Computed values

Q: What does HSE06 hybrid DFT give for SrRu2O6 [Pnma]?
A: The theoretical E_gap is 1.51 eV.
Experimentally, SrRu2O6 (P-31m) has a band gap of 0.4 eV (single crystal, 10 K, Ru L3 RIXS).

Q: What does r2SCAN meta-GGA give for AgSiF5 [C2/c] (remark: without LO-TO splitting)?
A: The maximum zone-center phonon frequency (no LO-TO splitting) is 802 cm^-1.

Q: What does r2SCAN+U give for Li2Cr2PaO7 [Cm]?
A: The electron occupation of the 2p subshell per oxygen atom is 4.9 and the normalized first moment of the occupied O 2p projected density of states about the VBM is -3.70 eV.

Q: What does WC give for Ca5Au2O8 [I4/mmm]?
A: The E_form is -2.22 eV per atom.